Computed values

Al_{Ca} in monocalcium aluminate in P21/m was studied in r²SCAN with HSE06 band edges, where its number of unpaired electrons in the +1 charge state equals 0.00, its number of unpaired electrons in the 0 charge state equals 1, its number of unpaired electrons in the -1 charge state equals 0.00 and its number of unpaired electrons in the -2 charge state equals 1.
Within HSE06, CaBeAsP in P21/m is found to have a calculated energy band gap of 0.64 eV.
La2PdGa in Amm2 was studied in vdW-DF-cx, where its mean density of states in a window of roughly ±0.2 eV centred on EF equals 1.119 states/eV per atom and its Fermi velocity averaged over the Fermi surface equals 2.330 10⁵ m/s.
TiV2C2 in Immm was studied in r²SCAN, where its C11 equals 478 GPa, its C12 equals 71.2 GPa, its C13 equals 106 GPa, its C22 equals 591 GPa, its C23 equals 91.4 GPa and its C33 equals 345 GPa.
Within r²SCAN, Sr3La(CN2)2F5 in Cm is found to have a dE_g/dP of 49.4 meV/GPa, a calculated change in band gap per unit volumetric strain of -4.07 eV, a calculated aV (lowest direct gap) of -5.31 eV and an incompressibility K of 82.4 GPa.
TlHgO in C2/m (300 K) was studied in r²SCAN+rVV10, where its median free path ℓ of the phonons that carry heat equals 11 nm, its median speed of heat-carrying phonons equals 1.2 km/s and its median lifetime of heat-carrying phonons equals 10 ps.
AuAg2Zn in P4/mmm was studied in HSE06, where its lowest optical-branch frequency at the BZ center (negative for an imaginary mode) equals 82.87 cm^-1.
A freestanding sheet of silicon carbide was studied in SCAN, where its electron affinity equals 2.36 eV.
TiMnCo4 in F-43m ((001) plane strained biaxially by +3%) was studied in LDA (VWN), where its mean density of states in a window of roughly ±0.2 eV centred on EF equals 1.226 states/eV per atom, its spin polarisation near the Fermi level equals -42.29 % and its largest single-site spin moment (m_max) equals 3.332 Bohr magnetons.
Within r²SCAN+rVV10, TiGeTe4 in Cmc21 is found to have a dE_g/dP of -57.1 meV/GPa, a calculated change in band gap per unit volumetric strain of 1.45 eV, a calculated aV (lowest direct gap) of 1.62 eV and an incompressibility K of 25.4 GPa.
Within r²SCAN, La5CdSi2 in I4/mcm is found to have a mean atomic volume of 30.5 Å³/atom.
Within r²SCAN shifted to the HSE06 gap, Rb2B10O14(OH)4·H2O in P-1 is found to have a direct optical absorption onset E_onset at 1 μm⁻¹ of 8.21 eV, a calculated excess of the optical onset over the energy gap of 0.48 eV, a direct optical absorption onset E_onset at 10 μm⁻¹ of 8.73 eV, a direct absorption coefficient at 589 nm of 0.00 per μm and an ideal solar cell efficiency η (thickness L = 0.5 μm, direct absorption) of 0.0 %.
Within LDA, a (010) slab of Ni3Te2Se4 in C2/m (7.3 Å thick layer) (remark: doubtful: it includes the strain energy of another functional's geometry) is found to have a surface energy σ of 0.80 J/m2.
zinc(II) oxide in I4/m was studied in r²SCAN shifted to the HSE06 gap, where its n∞ equals 1.82, its optical dielectric constant equals 3.32, its n at 589 nm equals 1.89, its Δn (long-wavelength limit) equals 0.001, its 589 nm birefringence equals 0.012 and its νd equals 12. As measured, ZnO (hexagonal, P63mc) has a size of the birefringence of 0.016 (at 589 nm). As measured, ZnO (wurtzite, P63mc) has an electronic permittivity of 3.75. As measured, ZnO (zincite, P63mc) has a refractive index of 2.013 (at 589 nm).
La5Pd2Bi in I4/mcm was studied in r²SCAN, where its DOS(EF) equals 0.92 per eV per atom.
Within r²SCAN, a (20-21) slab of WFe2 Laves phase is found to have a surface energy σ of 2.97 J/m2.
Within HSE06, Ga_{Al} in Al42.86O42.86N14.29 glass (remark: this method missed its lab check in oxides; a learned potential made the glass) is found to have a σ of the vertical level E − EV over sites, q = -1 → 0 of 0.96 eV and a σ of the vertical level E − EV over sites, q = -2 → -1 of 0.45 eV.
EuZn2P2 in P-3m1 was studied in HSEsol, where its calculated energy band gap equals 0.49 eV.
Within r²SCAN, NaAlMo2O8 in C2/c (at 300 K) is found to have a median speed of heat-carrying phonons along the highest-κ direction of 2.0 km/s and a median lifetime of phonons carrying heat along the best-conducting direction of 1.8 ps.
Within HSE06+D3, TiAs2S6 in R3 ((0001) plane strained biaxially by -1.5%) (remark: without LO-TO splitting) is found to have a top zone-centre optical mode of 437 cm^-1.
LaPd2Zn3 in P6/mmm was studied in r²SCAN, where its C11 equals 139 GPa, its C12 equals 73.7 GPa, its C13 equals 91.6 GPa, its C33 equals 156 GPa and its C44 equals 39.1 GPa.
Within DD-r²SCANH, C16F8I2 in P21/c is found to have a calculated energy band gap of 4.00 eV.
Within HISS+SOC, β-tin monotelluride is found to have a mean atomic volume of 31.8 Å³/atom. As measured, SnTe (Fm-3m) has a volume of 31.11 Å³/atom (diffraction).
Pb2CeFeO6 in R3 was studied in r²SCAN+U shifted to the HSE06 gap, where its calculated excess of the optical onset over the energy gap equals 0.36 eV, its direct optical absorption onset E_onset at 10 μm⁻¹ equals 1.27 eV, its direct absorption coefficient at 589 nm equals 5.4 per μm and its ideal solar cell efficiency η (thickness L = 0.5 μm, direct absorption) equals 19.6 %.
Within r²SCAN+rVV10, CsAgTe2 in C2/m is found to have a mean atomic volume of 36.5 Å³/atom.
Within r²SCAN+U, monoclinic potassium chromium trifluoride is found to have an average on-site IFC (K) of 34 N/m, an average on-site IFC (Cr) of 251 N/m and an average on-site IFC (F) of 88 N/m.
the a-La0.8Al0.2O1.5/GaN insulator-semiconductor interface was studied in dielectric-dependent PBE0 (remark: a learned potential made the glass), where its calculated insulator band gap equals 5.488 eV.
A (001) slab of GaMoO4F in P4/nmm (8.0 Å thick layer) was studied in SCAN+rVV10 (remark: doubtful: it includes the strain energy of another functional's geometry), where its surface energy σ equals 0.44 J/m2.
A disordered solid solution of AgAlxSc1−xO2 (x = 0.233) in R-3m was studied in HSE06, where its calculated energy band gap equals 3.34 eV.
vaterite calcium carbonate (Ama2 model) was studied in LDA, where its heat of formation equals -2.54 eV per atom. As measured, CaCO3 (calcite, R-3c) has a formation enthalpy of -1206.9 kJ/mol, or -2.5017 eV/atom.
AuAsSe in Pca21 was studied in r²SCAN+rVV10 and r²SCAN, where its C44 equals 40.7 GPa, its C55 equals 9.8 GPa and its C66 equals 5.6 GPa.
Within evGW0 from r²SCAN, beta-beryllia is found to have a smallest direct gap from eigenvalue self-consistent GW0 of 11.11 eV. When BeO (P63mc) is measured, the band gap is 10.6 eV.